DFT results

Compound & Space group & observed & Theory & Result \\
\hline
F1 Fr2 I1 & P4/nmm & - & r2SCAN+rVV10 shifted to the HSE06 gap & static index of refraction (electronic only) 1.71; high-frequency dielectric constant ε$_∞$ 2.92; real part of the complex refractive index at 589 nm 1.74; birefringence in the long-wavelength limit 0.012; refractive-index anisotropy at 589 nm 0.014; Abbe number 31 \\
ordered K$_{0.5}$Li$_{0.5}$F & P4/nmm & - & r2SCAN shifted to the HSE06 gap & static index of refraction (electronic only) 1.40; high-frequency dielectric constant ε$_∞$ 1.95; real part of the complex refractive index at 589 nm 1.40; birefringence in the long-wavelength limit 0.004; refractive-index anisotropy at 589 nm 0.004; Abbe number 110 \\
Sr$_7$TiN$_6$ (strontium titanium nitride) & Pbcn & - & r2SCAN shifted to the HSE06 gap & static index of refraction (electronic only) 2.38; high-frequency dielectric constant ε$_∞$ 5.69; real part of the complex refractive index at 589 nm 2.58; birefringence in the long-wavelength limit 0.032; refractive-index anisotropy at 589 nm 0.068; energy at which direct absorption first reaches 1 per micrometre 2.73 eV \\
Sr2Pd3O8 & R-3m & - & r2SCAN shifted to the HSE06 gap & static index of refraction (electronic only) 2.36; high-frequency dielectric constant ε$_∞$ 5.57; real part of the complex refractive index at 589 nm 2.51; birefringence in the long-wavelength limit 0.272; refractive-index anisotropy at 589 nm 0.314; energy at which direct absorption first reaches 1 per micrometre 2.72 eV \\
MgMn6Nb4O18 & P3 & - & r2SCAN+U shifted to the HSE06 gap & static index of refraction (electronic only) 2.27; high-frequency dielectric constant ε$_∞$ 5.16; real part of the complex refractive index at 589 nm 2.35; birefringence in the long-wavelength limit 0.078; refractive-index anisotropy at 589 nm 0.216; energy at which direct absorption first reaches 1 per micrometre 1.73 eV \\
berlinite (aluminum orthophosphate) & - & refractive index = 1.524 (berlinite, mean of ordinary and extraordinary indices, wavelength not clearly stated), electronic permittivity = 2.32 (in the basal plane, optical value quoted from Weber's handbook) & r2SCAN shifted to the HSE06 gap & static index of refraction (electronic only) 1.51; high-frequency dielectric constant ε$_∞$ 2.29; real part of the complex refractive index at 589 nm 1.52; birefringence in the long-wavelength limit 0.003; refractive-index anisotropy at 589 nm 0.004; Abbe number 92 \\
Rb3Bi2Cl9 & P321 & - & r2SCAN+rVV10 shifted to the HSE06 gap & static index of refraction (electronic only) 1.88; high-frequency dielectric constant ε$_∞$ 3.52; real part of the complex refractive index at 589 nm 1.95; birefringence in the long-wavelength limit 0.003; refractive-index anisotropy at 589 nm 0.006; Abbe number 17 \\
RbAgAu$_2$S$_2$ (rubidium silver gold sulfide) & C2/m & - & r2SCAN+rVV10 shifted to the HSE06 gap & static index of refraction (electronic only) 2.43; high-frequency dielectric constant ε$_∞$ 5.88; real part of the complex refractive index at 589 nm 2.64; birefringence in the long-wavelength limit 0.233; refractive-index anisotropy at 589 nm 0.343; energy at which direct absorption first reaches 1 per micrometre 2.60 eV \\
As2 Ca1 S4 & P1 & - & r2SCAN+rVV10 shifted to the HSE06 gap & static index of refraction (electronic only) 2.76; high-frequency dielectric constant ε$_∞$ 7.63; real part of the complex refractive index at 589 nm 3.23; birefringence in the long-wavelength limit 0.456; refractive-index anisotropy at 589 nm 0.942; energy at which direct absorption first reaches 1 per micrometre 1.99 eV \\
LaHIBr & R3m & - & r2SCAN+rVV10 shifted to the HSE06 gap & static index of refraction (electronic only) 2.13; high-frequency dielectric constant ε$_∞$ 4.54; real part of the complex refractive index at 589 nm 2.21; birefringence in the long-wavelength limit 0.046; refractive-index anisotropy at 589 nm 0.056; Abbe number 21 \\
Ba$_3$GaAs$_3$ (barium gallium arsenide) & Pnma & - & r2SCAN+rVV10 shifted to the HSE06 gap & static index of refraction (electronic only) 3.15; high-frequency dielectric constant ε$_∞$ 9.91; real part of the complex refractive index at 589 nm 3.71; birefringence in the long-wavelength limit 0.219; refractive-index anisotropy at 589 nm 0.386; energy at which direct absorption first reaches 1 per micrometre 1.11 eV \\
C$_8$H$_{21}$NO$_3$Se & P-1 & - & r2SCAN+rVV10 shifted to the HSE06 gap & static index of refraction (electronic only) 1.62; high-frequency dielectric constant ε$_∞$ 2.63; real part of the complex refractive index at 589 nm 1.64; birefringence in the long-wavelength limit 0.069; refractive-index anisotropy at 589 nm 0.073; Abbe number 56 \\
Gd$_3$In$_5$O$_{12}$ (gadolinium indium oxide) & Ia-3d & - & r2SCAN shifted to the HSE06 gap & static index of refraction (electronic only) 2.00; high-frequency dielectric constant ε$_∞$ 3.98; real part of the complex refractive index at 589 nm 2.05; Abbe number 26; energy at which direct absorption first reaches 1 per micrometre 3.71 eV; calculated absorption onset relative to the band gap 0.32 eV \\
Ac1 At2 H1 & R3m & - & r2SCAN+rVV10 shifted to the HSE06 gap & static index of refraction (electronic only) 2.29; high-frequency dielectric constant ε$_∞$ 5.24; real part of the complex refractive index at 589 nm 2.40; birefringence in the long-wavelength limit 0.029; refractive-index anisotropy at 589 nm 0.030; Abbe number 16 \\
CaCrO(AsO4) & P212121 & - & r2SCAN+U shifted to the HSE06 gap & static index of refraction (electronic only) 1.87; high-frequency dielectric constant ε$_∞$ 3.51; real part of the complex refractive index at 589 nm 1.91; birefringence in the long-wavelength limit 0.109; refractive-index anisotropy at 589 nm 0.118; Abbe number 37 \\
TRHSe & C2/m & - & r2SCAN shifted to the HSE06 gap & static index of refraction (electronic only) 1.61; high-frequency dielectric constant ε$_∞$ 2.58; real part of the complex refractive index at 589 nm 1.62; birefringence in the long-wavelength limit 0.056; refractive-index anisotropy at 589 nm 0.058; Abbe number 60 \\
As1 Cd3 Cl3 & Pnma & - & r2SCAN+rVV10 shifted to the HSE06 gap & static index of refraction (electronic only) 2.17; high-frequency dielectric constant ε$_∞$ 4.72; real part of the complex refractive index at 589 nm 2.30; birefringence in the long-wavelength limit 0.054; refractive-index anisotropy at 589 nm 0.050; energy at which direct absorption first reaches 1 per micrometre 2.71 eV \\
Ba$_3$Y$_2$WO$_9$ (barium yttrium tungsten oxide) & P-3m1 & - & r2SCAN shifted to the HSE06 gap & static index of refraction (electronic only) 2.04; high-frequency dielectric constant ε$_∞$ 4.15; real part of the complex refractive index at 589 nm 2.09; birefringence in the long-wavelength limit 0.003; refractive-index anisotropy at 589 nm 0.004; Abbe number 28 \\
Al2 Ca4 Mg1 O14 Si3 & P1 & Al2 Ca4 Mg1 O14 Si3 (phase not stated): refractive index = 1.652 (at 589 nm, along c) & r2SCAN shifted to the HSE06 gap & static index of refraction (electronic only) 1.64; high-frequency dielectric constant ε$_∞$ 2.70; real part of the complex refractive index at 589 nm 1.66; birefringence in the long-wavelength limit 0.010; refractive-index anisotropy at 589 nm 0.010; Abbe number 63 \\
Fr$_{2}$IBr & R-3m, #166 & - & r2SCAN+rVV10 shifted to the HSE06 gap & static index of refraction (electronic only) 1.69; high-frequency dielectric constant ε$_∞$ 2.87; real part of the complex refractive index at 589 nm 1.73; birefringence in the long-wavelength limit 0.004; refractive-index anisotropy at 589 nm 0.004; Abbe number 30 \\
K6CoSe4 & P63mc & - & r2SCAN+rVV10 shifted to the HSE06 gap & static index of refraction (electronic only) 1.93; high-frequency dielectric constant ε$_∞$ 3.73; real part of the complex refractive index at 589 nm 2.04; birefringence in the long-wavelength limit 0.011; refractive-index anisotropy at 589 nm 0.018; energy at which direct absorption first reaches 1 per micrometre 2.71 eV \\
Rb2KIrCl6 & P-3m1 & - & r2SCAN+rVV10 shifted to the HSE06 gap & static index of refraction (electronic only) 1.68; high-frequency dielectric constant ε$_∞$ 2.83; real part of the complex refractive index at 589 nm 1.71; birefringence in the long-wavelength limit 0.006; refractive-index anisotropy at 589 nm 0.006; Abbe number 34 \\
SrHgO$_2$ (strontium mercury oxide) & R-3m & - & r2SCAN shifted to the HSE06 gap & static index of refraction (electronic only) 1.91; high-frequency dielectric constant ε$_∞$ 3.66; real part of the complex refractive index at 589 nm 1.97; birefringence in the long-wavelength limit 0.320; refractive-index anisotropy at 589 nm 0.359; Abbe number 24 \\
CsCeTe$_2$ (cesium cerium telluride) & P6$_3$/mmc & - & r2SCAN+rVV10 shifted to the HSE06 gap & static index of refraction (electronic only) 2.27; high-frequency dielectric constant ε$_∞$ 5.17; real part of the complex refractive index at 589 nm 2.42; birefringence in the long-wavelength limit 0.092; refractive-index anisotropy at 589 nm 0.133; energy at which direct absorption first reaches 1 per micrometre 3.38 eV \\
Mn2 O10 P3 & P2$_1$/m & - & r2SCAN+U shifted to the HSE06 gap & static index of refraction (electronic only) 3.41; high-frequency dielectric constant ε$_∞$ 11.6; real part of the complex refractive index at 589 nm 1.66; birefringence in the long-wavelength limit 3.269; refractive-index anisotropy at 589 nm 0.749; energy at which direct absorption first reaches 1 per micrometre 0.55 eV \\
BaTmAuTe3 & Cmcm & - & r2SCAN+rVV10 shifted to the HSE06 gap & static index of refraction (electronic only) 2.98; high-frequency dielectric constant ε$_∞$ 8.86; real part of the complex refractive index at 589 nm 3.43; birefringence in the long-wavelength limit 0.106; refractive-index anisotropy at 589 nm 0.149; energy at which direct absorption first reaches 1 per micrometre 1.86 eV \\
As1 N1 Th1 Zn1 & R-3m & - & r2SCAN shifted to the HSE06 gap & static index of refraction (electronic only) 3.17; high-frequency dielectric constant ε$_∞$ 10.0; real part of the complex refractive index at 589 nm 3.59; birefringence in the long-wavelength limit 0.117; refractive-index anisotropy at 589 nm 0.126; energy at which direct absorption first reaches 1 per micrometre 1.88 eV \\
Li3 Sb1 Se4 & I-42m & - & r2SCAN+rVV10 shifted to the HSE06 gap & static index of refraction (electronic only) 2.32; high-frequency dielectric constant ε$_∞$ 5.39; real part of the complex refractive index at 589 nm 2.55; birefringence in the long-wavelength limit 0.055; refractive-index anisotropy at 589 nm 0.092; energy at which direct absorption first reaches 1 per micrometre 2.55 eV \\
KAuBr$_4$ (potassium gold bromide) & P2$_1$/c & refractive index = 2.18 (at 589 nm, middle principal value) & r2SCAN+rVV10 shifted to the HSE06 gap & static index of refraction (electronic only) 2.20; high-frequency dielectric constant ε$_∞$ 4.85; real part of the complex refractive index at 589 nm 2.61; birefringence in the long-wavelength limit 0.374; refractive-index anisotropy at 589 nm 0.530; energy at which direct absorption first reaches 1 per micrometre 2.15 eV \\
Cs$_3$Sc$_3$PaSe$_8$ (cesium scandium protactinium selenide) & R-3m & - & r2SCAN+rVV10 shifted to the HSE06 gap & static index of refraction (electronic only) 2.28; high-frequency dielectric constant ε$_∞$ 5.19; real part of the complex refractive index at 589 nm 2.38; birefringence in the long-wavelength limit 0.155; refractive-index anisotropy at 589 nm 0.227; energy at which direct absorption first reaches 1 per micrometre 1.86 eV \\
CsRb$_2$MgCl$_5$ (cesium rubidium magnesium chloride) & Immm & - & r2SCAN+rVV10 shifted to the HSE06 gap & static index of refraction (electronic only) 1.61; high-frequency dielectric constant ε$_∞$ 2.59; real part of the complex refractive index at 589 nm 1.63; birefringence in the long-wavelength limit 0.008; refractive-index anisotropy at 589 nm 0.009; Abbe number 52 \\
lead zirconium oxide & Pnma & PbZrO3 (Pbam): refractive index = 2.2 (at 589 nm, greatest principal value), electronic permittivity = 4.8 & r2SCAN shifted to the HSE06 gap + spin-orbit coupling & static index of refraction (electronic only) 2.41; high-frequency dielectric constant ε$_∞$ 5.83; real part of the complex refractive index at 589 nm 2.53; birefringence in the long-wavelength limit 0.029; refractive-index anisotropy at 589 nm 0.032; Abbe number 17 \\